PbGa₂BaO₆ [R3̄] / LDA / E_f: -2.14 eV per atom
Lu2Si2O7 [C2/m] / r2SCAN / calculated density: 6.237 g/cm³ / avg. NN distance rNN: 1.731 Å / lattice constant a: 6.758 Å / cell parameter along the b axis: 8.831 Å / c-axis lattice parameter: 4.727 Å / conventional unit cell angle β: 102.1 degrees; vs lab value: density 6.23 g/cm³ (thortveitite type, monoclinic), a = 6.762, b = 8.835, c = 4.711 Å (293 K, X-ray diffraction, on the paper's own axes)
Ni₂Co [I4/mmm], -0.5% (001) biaxial strain / r2SCAN / density of states within about 0.2 eV of the Fermi energy: 0.816 states/eV per atom / mean Fermi velocity ⟨vF⟩: 3.973 10⁵ m/s / spin polarization around the Fermi energy: -63.82 % / largest single-site spin moment (m_max): 1.974 μB / strain energy Es: 0.503 meV per atom / average of the two in-plane principal stresses (tension taken as positive): -1.637 GPa
strontium pyrotantalate [Cmcm] / r2SCAN / effective hole mass along the crystallographic c axis: 1.3 m0 / hole effective mass along b: 3.5 m0 / effective mass of holes in the a direction: 36 m0
CuTi₂O₁₀P₂ [P2₁/c] / r2SCAN / convex hull distance ΔE_hull: 0.0 meV per atom / crystal binding energy relative to isolated atoms: 5.81 eV per atom / calculated density: 3.74 g/cm³; vs lab value: density 3.729 g/cm³ (α, powder, calculated from X-ray cell, X-ray diffraction)
silicon(IV) oxide [C2/c] / PBEsol / calculated density: 2.74 g/cm³ / energy above the convex hull of competing phases: 30 meV per atom; vs lab value: SiO2 (α-tridymite): density 2.27 g/cm³ (298 K)
NiCdRbCl₆ [C2] / r²SCAN+U+rVV10 / principal component of the electric field gradient at the rubidium site: -3.33 ×10²¹ V/m² / EFG asymmetry parameter η at the Rb site: 0.01 / magnitude of the Rb quadrupole coupling constant: 10.8 MHz / highest nuclear quadrupole resonance frequency of rubidium: 5.38 MHz / principal component of the electric field gradient at the cadmium site: -5.00 ×10²¹ V/m² / EFG asymmetry parameter η at the Cd site: 0.92
CoFeSb₄ (1 1 0) [P2/m], 5.6 Å thick film / LDA / calculated bandgap: 0.00 eV
In₅CoCe [P4/mmm] / PBE+D3 / compression modulus: 74 GPa; vs lab value: bulk modulus 78.2 GPa (tetragonal HoCoGa5 type, powder, 295 K, high-pressure x-ray diffraction)
copper indium phosphorus selenide [P3̄1c] / r²SCAN+rVV10 / convex hull distance ΔE_hull: 13 meV per atom / crystal binding energy relative to isolated atoms: 3.30 eV per atom / calculated density: 5.07 g/cm³
LaRuIr2Al4 [R-3m] / r2SCAN / unscreened Drude plasma energy: 3.77 eV / minimum principal-axis bare plasma energy ħω_p,min: 2.19 eV / lowest plasmon energy: 16.24 eV / localized surface plasmon resonance quality factor −ε1/ε2 at 633 nm: 0.02 / solar absorptance of an opaque sample: 47 % / daylight transmission at 10 nm thickness: 33 %
La6CoRu2Au [R3] / r2SCAN / ħω_p: 2.23 eV / vF,rms: 3.25 ×10⁵ m/s / ρ0λ product: 34.2 ×10⁻¹⁶ Ω m² / minimum plasma frequency: 2.08 eV / Drude plasma energy (maximum over directions): 2.50 eV / figure of merit ρλ along the optimal transport axis: 27.1 ×10⁻¹⁶ Ω m²
OsSc₃C₄ [C2/m] / r2SCAN / ρλ product along the least favorable axis: 55.8 ×10⁻¹⁶ Ω m²
TiSi₃O₈ [P2/m], +1.5% (001) biaxial strain / PBEsol / calculated bandgap: 1.20 eV
Ni2InSn [Pmmn] / r2SCAN / ħω_p: 6.69 eV / vF,rms: 8.04 ×10⁵ m/s / ρ0λ product: 9.14 ×10⁻¹⁶ Ω m² / minimum plasma frequency: 5.20 eV / Drude plasma energy (maximum over directions): 7.64 eV / figure of merit ρλ along the optimal transport axis: 7.01 ×10⁻¹⁶ Ω m²
CoSr₂Ge [R3m] / HSE06 / E_f: -0.02 eV per atom
SnCu₂ [P4/nmm] / r2SCAN / G-modulus: 38.4 GPa / E-modulus: 103 GPa / ν: 0.34 / calculated density: 8.67 g/cm³ / bulk modulus: 103 GPa / AU: 0.12
cobalt(101̄0) [P6₃/mmc] on distrontium germanide (001) [Pnma] / r²SCAN+rVV10 / shortest distance across the interface: 2.49 Å / interface dipole barrier: 2.52 eV
Ge2S3F2 [Pnma] / r²SCAN+rVV10 / calculated density: 3.18 g/cm³ / energy above the convex hull of competing phases: 22 meV per atom / crystal binding energy relative to isolated atoms: 3.89 eV per atom
Ba2Sc2O5 [Pbam] / r2SCAN / Ba root mean square displacement (1D RMSD) at 298 K: 0.081 Å / Sc root mean square displacement (1D RMSD) at 298 K: 0.066 Å / O root mean square displacement (1D RMSD) at 298 K: 0.093 Å
Zn₂LaSr [P4/mmm] / r2SCAN / interband part of Im ε(ω) at a photon energy of 3 eV: 6.1 / interband part of Im ε(ω) at a photon energy of 5 eV: 3.9
Pd9InGa2 [P4/mmm] / r2SCAN / reflectivity (450 nm): 60 % / reflectivity (550 nm): 67 % / reflectivity (633 nm): 66 % / reflectivity (650 nm): 65 %
AlGa₃Sc₂FeCu₅O₁₃ [P3m1] / r²SCAN+U / spin-spiral energy gain over the lowest collinear state: 23.4 meV per magnetic atom / magnitude of the spin-spiral wave vector q: 779 ° per nm / spin-spiral period: 5 Å / angular deviation δθ from collinearity for the nearest twisted spin pair in the magnetic spiral: 60 degrees
C14H10F4I2N6 [P21/c] / r²SCAN+rVV10 / shortest H–N distance: 1.01 Å / shortest C–H distance: 1.08 Å / shortest C–N distance: 1.32 Å / shortest C–F distance: 1.34 Å / C–C nearest-neighbor distance: 1.38 Å / shortest C–I distance: 2.11 Å
RhTiS3 [R-3] / r²SCAN+rVV10 / E_f: -1.09 eV per atom
RuCoMg₂P₂ [Ibam] / r2SCAN / G-modulus: 69.5 GPa / E-modulus: 177 GPa / ν: 0.27 / calculated density: 5.08 g/cm³ / bulk modulus: 128 GPa / AU: 0.13
Cu₂OCl₂ [Fddd] / r²SCAN+U / E_f: -0.78 eV per atom; vs lab value: formation enthalpy -384.65 kJ/mol, or -0.79733 eV/atom (298 K)
SrGeSe₂ [Pmc2₁] / HSE06 + SOC / intrinsic Seebeck coefficient at 600 K: -254 μV K⁻¹ / intrinsic Seebeck coefficient at 900 K: -214 μV K⁻¹
K2Fe(SO4)2·6H2O [P21/c] / r²SCAN+U shifted to the HSE06 gap / RI (589 nm, ⊥ bc plane): 1.52 / refractive index along the b axis at 589 nm: 1.53 / refractive index at 589 nm for light polarized along c: 1.54; vs lab value: refractive index 1.476 (at 589 nm)
ZnNbTi [P4/nmm] / r2SCAN / principal component of the electric field gradient at the titanium site: 1.46 ×10²¹ V/m² / EFG asymmetry parameter η at the Ti site: 0.00 / magnitude of the Ti quadrupole coupling constant: 8.71 MHz / highest nuclear quadrupole resonance frequency of titanium: 1.87 MHz / principal component of the electric field gradient at the niobium site: 3.97 ×10²¹ V/m² / EFG asymmetry parameter η at the Nb site: 0.00
LaNbSi3 [P63/mmc] / r2SCAN / elastic stiffness constant C11: 240 GPa / elastic stiffness constant C12: 79.1 GPa / elastic stiffness constant C13: 59.5 GPa / elastic stiffness constant C33: 211 GPa / elastic stiffness constant C44: 77.3 GPa
AlY₄SbS₉ [Aea2] / r2SCAN / hole effective mass along b: 3.1 m0 / effective mass of holes in the a direction: 3.5 m0 / effective hole mass along the crystallographic c axis: 12 m0